AlPtZr (P-62m) by HSE (remark: without LO-TO splitting) → highest Γ-point phonon frequency 332 1/cm
Ca2IrPd3Ge4 (P-4m2) by r²SCAN → density of states at the Fermi level with spin-orbit coupling 0.38 per eV per atom
epsilon-Bi2O3 by r²SCAN → B/G ratio 1.09, longitudinal acoustic velocity 2.69 km/s, transverse sound velocity 1.73 km/s, vm 1.90 km/s, Debye temperature 215 K, theoretical minimum κL 0.50 W/mK [experimental value: Bi2O3 (α, P21/c): Debye temperature 316 K]
CdLiRbSe2 (I-4m2) by GGA-PBEsol → atomic volume 26.1 Å3/atom
As2Hf (Pnma) by r2SCAN + spin-orbit coupling (remark: The undoped crystal's own electrons and holes change the coefficient by 10 μV/K or more up to 10²⁰ per cm³ at 300 K, up to 10²⁰ at 600 K and up to 10²¹ at 900 K, and the second set's often at heavier doping and lower temperature too. Those values, of which some even have their sign reversed, hang on the overlap, and on giving electrons and holes the same relaxation time. r2SCAN can close a real gap) → intrinsic σ/τ along c at 300 K 23 ×10¹⁸ per Ω m s, intrinsic σ/τ along c at 600 K 26 ×10¹⁸ per Ω m s, intrinsic σ/τ along c at 900 K 30 ×10¹⁸ per Ω m s
beta-Ga2O3 (C2/m) by optB86b-vdW → elastic tensor component C33 315 GPa, elastic tensor component C44 50.0 GPa, elastic tensor component C66 89.9 GPa
half-Heusler TaCoSn (F-43m), temperature: 900, bands: hse06, carriers: holes, doping: 19 by phonons at Γ and the response to a field (r2SCAN) → low-frequency dielectric constant used as input to AMSET 29.5, polar phonon effective energy ħω_eff 38 meV
LaAg9Zn3 (P-1), neutral Zn-on-Ag antisite (14-fold site), 26-atom cell by HSE → mean density of states in a window of roughly ±0.4 eV centred on EF 0.342 states/eV per atom
Co2O3 (Pbca), at 300 K by r2SCAN+U → 50% thermal conductivity accumulation frequency 128 1/cm, 90% thermal conductivity accumulation frequency 236 1/cm
PbZrO3/SrSnO3 heterojunction, pseudomorphic on PrScO3(001) by a dielectric-dependent hybrid + spin-orbit coupling (remark: this method failed a lab check: barrier for electrons) → Ec(second layer) - Ec(first layer) -0.507 eV
β-N4Si3, Si antisite on the N site next to Si-site Ti by r²SCAN → (3+/2+) triple donor level above the valence band 0.82 eV, (2+/+) double donor level above the valence band 1.03 eV, (+/0) donor level above the valence band 1.99 eV, (0/2−) transition level above the valence band 3.41 eV
Hf3AlN (010) [Cmcm] deposited on Ba2TiSi2O8 (100) [P4bm] by r2SCAN+rVV10 with HSE06 band edges (remark: this method failed a lab check: a barrier's change between two metals on one substrate) → n-type SBH 0.87 eV, p-type SBH 4.99 eV
Mn6CoIr (Cmmm) by r²SCAN → fractional change in magnetic moment per fractional change in volume 0.95
Ag2AlGaZr2 (P-6m2) by GGA-PBEsol → lowest Γ-point phonon frequency excluding acoustic modes (imaginary reported as negative) 47.78 1/cm
Ba2O6PbW (C2/m) by optB88-vdW → Debye temperature (elastic) 249.2 K
1L BiOI/Hf (10-10) by r2SCAN+rVV10 (remark: the sheet didn't stay whole) → rigid work of separation 1.07 J m-2, sheet-to-surface distance 2.41 Å, contact work function 3.96 eV, sheet-induced vacuum level shift 0.167 eV
Co6Fe2NiY3 (R-3m) by r²SCAN → shear modulus 42.6 GPa, modulus of elasticity in tension 115 GPa, negative ratio of transverse to axial strain 0.34, crystallographic density Dx 7.37 g/cm^3, incompressibility K 122 GPa, universal anisotropy factor AU 1.2
As5Ga7P2 (I-4m2) by HISS → computed max. energy gap near EF 2.172 eV, computed E_gap (HOMO-LUMO) 2.172 eV
cubic F2Sr (Fm-3m) by r2SCANh → shear modulus of a randomly oriented polycrystal 36.0 GPa, aggregate Young's modulus 93.2 GPa, ν_iso 0.294, elastic tensor component C11 129 GPa, elastic tensor component C12 48.4 GPa, elastic tensor component C13 48.4 GPa [experimental value: shear modulus 34.5 GPa, Young's modulus 90 GPa, Poisson's ratio 0.29 (cubic, 293 K, polycrystal average from single-crystal data), C11 124 GPa, C12 43.1 GPa (CaF2 type, single crystal, 298 K)]
As2PuY (R-3m) by r²SCAN → number of 4d electrons per yttrium atom in filled states 1.9, number of 6d electrons per plutonium atom in filled states 2.2, number of 5f electrons per plutonium atom in filled states 5.3, plutonium 5f band centre (filled states only, Fermi level at zero) -0.97 eV, number of 4s electrons per arsenic atom in filled states 1.4, arsenic 4s band centre (filled states only, Fermi level at zero) -10.28 eV
BeGa2S4 (I-42m) by GGA-PBEsol → shear modulus 38 GPa, modulus of elasticity in tension 93 GPa
GaRhTi2 (Cmmm) by r²SCAN → atomic volume 15.1 Å3/atom
B19 TiAu (Pmma) by LDA (VWN) → mean density of states in a window of roughly ±0.2 eV centred on EF 1.270 states/eV per atom, mean Fermi velocity ⟨vF⟩ 2.585 10⁵ m/s
Be3S2Se (Cmc21) by HSE → atomic volume 15.2 Å3/atom
Be2O10P3Rb (C2/c) by r2SCAN + spin-orbit coupling → valence-band spin-splitting energy 0.00 meV, valence-band spin-splitting strength αv 0.00 eV Å, conduction band spin-splitting energy 0.00 meV, spin-splitting coefficient αCB 0.00 eV Å
Au4GaMgSc2 (R-3m) by r²SCAN → 400–700 nm absorption cross section per volume of a sphere in water in the small-particle limit 23 μm²/μm³, 700–1350 nm absorption cross section per volume of a sphere in water in the small-particle limit 4.0 μm²/μm³
BeCs2F4 (Pnma) by r2SCAN shifted to the HSE06 gap → photon energy hν at the 1 per micron onset of direct absorption 9.43 eV, computed absorption threshold measured from the band-gap energy 0.37 eV, photon energy hν at the 10 per micron onset of direct absorption 10.10 eV, direct-transition absorption coefficient α(589 nm) 0.00 per μm, ideal solar cell efficiency η (thickness L = 0.5 μm, direct absorption) 0.0 %
Cu2ZnSiSe4 (Pmn21), Si 2p core level, reference: silicon, in space group 227 by r²SCAN → binding energy relative to the valence band maximum 101.09 eV, binding energy shift ΔEB 2.30 eV, initial-state core-level shift 2.23 eV, final-state relaxation component of ΔBE 0.08 eV
Sc0.7In1.3Si2O7 (C2/m), random alloy by HSE → computed Eg (with SOC) 5.26 eV, computed bowing constant of the band gap 1.02 eV
LaLuO8V2 (I-4m2) by HSE → computed energy band gap 4.47 eV
weberite-type Gd3NbO7 (Cmcm) by HSE → computed energy band gap 4.11 eV
LaNb2O6Sr (I-42m) by MACE-MPA-0 (machine-learned potential) → lowest Γ-point phonon frequency excluding acoustic modes (imaginary reported as negative) -76.19 1/cm